U3Si2C2 (I4/mmm): calculated and measured properties

Lattice constant c. Calculations give 16.52 Å with DFT-PBEsol. In the lab it is 18.882 Å (single crystal, X-ray diffraction).

Lattice constant a. Calculations give 3.607 Å with DFT-PBEsol. In the lab it is 3.574 Å (single crystal, X-ray diffraction).